formula; space group; case; functional; remark; result; lab value
SnS2 (stannic sulfide); Fd-3m, cubic; -; HSE06+D3(BJ); -; calculated smallest direct gap 2.172 eV; SnS2 (CdI2 type, P-3m1): smallest direct gap 2.88 eV (single crystal, forbidden direct transitions, optical absorption)
Zn2Si2PAs3; C2, monoclinic; +3% (001) biaxial strain; DD-RSH-CAM; -; calculated smallest direct gap 1.794 eV; -
C3H6N8O; P21/c, monoclinic; pressurized to 4 GPa; HSE06+D3(BJ); -; calculated smallest direct gap 4.048 eV; -
CdZn3SiO6; R3m, rhombohedral; -; HSE06; -; calculated smallest direct gap 1.812 eV; -
MgCdSSe; Pmm2, orthorhombic; +0.8% (010) biaxial strain; HSE06; -; calculated smallest direct gap 2.651 eV; -
SnGe5SeTe5; Cm; +3% uniaxial strain along [001], other dimensions held; r2SCAN; -; calculated smallest direct gap 0.789 eV; -
GaAl3BP5; R3m; -2% biaxial strain in the (0001) plane; DD-PBE0; -; calculated smallest direct gap 1.785 eV; -
In3Al3As4P2; Cm, monoclinic; pressurized to 0.5 GPa; PBEsol; -; calculated smallest direct gap 0.904 eV; -
InAl3P2Sb2; Cmm2, orthorhombic; -; B3PW91; -; calculated smallest direct gap 1.498 eV; -
Ga3PAsSb; C2221, orthorhombic; -; HSE06; -; "calculated smallest direct gap 1.326 eV; hole mass (harmonic mean over directions) 0.174 m_e"; -
TiSn3S8; R-3m, rhombohedral; -; HSE06; -; calculated smallest direct gap 1.489 eV; -
CuPt-ordered Ga2PAs; R3m; at 1.5 GPa; HSE06@PBE; -; calculated smallest direct gap 1.899 eV; GaP0.5As0.5 (alloy, F-43m): smallest direct gap 2.04 eV (polycrystal, 1e+17 carriers per cm³, 300 K, electroreflectance)
AgTl2TaO4; Cm, monoclinic; lattice fixed to that of KTl2TaO4; HSE06; -; calculated smallest direct gap 3.904 eV; -
Ba4SrTe5; R-3m, rhombohedral; +3.6% axial strain in the [0001] direction; HSE06; -; "calculated smallest direct gap 2.742 eV; energy relative to the unstrained cell 5.935 meV/atom; uniaxial stress, positive in tension 1.290 GPa"; -
SnGe2STe2; P3m1, trigonal; -; r2SCAN; -; calculated smallest direct gap 0.742 eV; -
Tl2Te (thallous telluride); P-3m1, trigonal; -; HSE06; -; calculated smallest direct gap 0.877 eV; -
BaSrCaMoO6; F-43m, cubic; -; DD-r2SCANH; -; calculated smallest direct gap 4.252 eV; -
Pb5STe4; R-3m; +1.5% biaxial strain in the (11-20) plane; HSE06; -; calculated smallest direct gap 1.103 eV; -
CsNaOsO4; I-4, tetragonal; -0.5% (100) biaxial strain; HSE06; -; calculated smallest direct gap 2.645 eV; -
ferroelectric lithium metaniobate; -; +1% (0001) biaxial strain; LC-ωPBE; -; calculated smallest direct gap 10.55 eV; unstrained LiNbO3 (R3c): smallest direct gap 3.9 eV (single crystal, 298 K, direct transition)
monoclinic tungstia; P21/c, monoclinic; -1% axial strain in the [100] direction; r2SCAN; doubtful: the cells may differ in a second way, such as a distortion that only some of them made, so their differences needn't come from the stated change; calculated smallest direct gap 1.932 eV; unstrained WO3 (P21/c): smallest direct gap 3.5 eV (direct optical gap, photoelectrochemical)
InSc4N5; I4/m; -1.5% biaxial strain in the (001) plane; PBE0; -; calculated smallest direct gap 3.157 eV; -
Cd4HgSeTe4; I-4, tetragonal; -2.4% axial strain in the [110] direction; r2SCAN0+SOC; -; "calculated smallest direct gap 1.755 eV; energy relative to the unstrained cell 2.109 meV/atom; uniaxial stress, positive in tension -0.823 GPa"; -
SnGeO3; R-3; -; rev-vdW-DF2; -; calculated smallest direct gap 2.940 eV; -
Cd3Mg2STe4; Imm2, orthorhombic; -; HSE06; -; "calculated smallest direct gap 1.984 eV; hole mass (harmonic mean over directions) 0.405 m_e"; -
C5H5I3GaN; P21/c, monoclinic; -; BEEF-vdW; -; calculated smallest direct gap 2.890 eV; -
perfluoronaphthalene (C10F8); -; pressurized to 0.5 GPa; LDA; -; calculated smallest direct gap 2.933 eV; -
CsAlTe2; I4/mcm, tetragonal; -; HSE06; -; calculated smallest direct gap 2.961 eV; -
Hf3TiSe8; R-3m, rhombohedral; pressurized to 4.5 GPa; HSE06+D3(BJ); doubtful; calculated smallest direct gap 0.277 eV; -
Ag2ZrCl6; R-3, rhombohedral; +2% (0001) biaxial strain; rVV10; -; calculated smallest direct gap 2.696 eV; -
RbPN2; Fd-3m, cubic; -; PBEsol0; -; calculated smallest direct gap 5.034 eV; -
o-hafnium(IV) oxide; Pca21, orthorhombic; +2% (100) biaxial strain; DD-RSH-CAM; -; calculated smallest direct gap 7.247 eV; unstrained HfO2 (monoclinic, P21/c): smallest direct gap 5.61 eV (powder, 300 K, diffuse reflectance)